Simulation summary

tetragonal Nb₂NiRuSn₂ in #122 by DFT-r2SCAN → NN Ni–Sn separation 2.59 Å, NN Nb–Ru separation 2.62 Å
orthorhombic Pd₆Au₅S in #71 by DFT-r2SCAN → formation energy from the elements -0.1 eV atom⁻¹
trigonal Bi₃TeS₂ in #164 by r²SCAN+rVV10 → centroid of the Bi-projected phonon DOS 73 1/cm, centroid of the Te-projected phonon DOS 98 1/cm, centroid of the S-projected phonon DOS 174 1/cm
C15 ZrFe₂ by rVV10 → bulk modulus K 156 GPa; vs observed: bulk modulus = 129 GPa (polycrystal, sound velocities)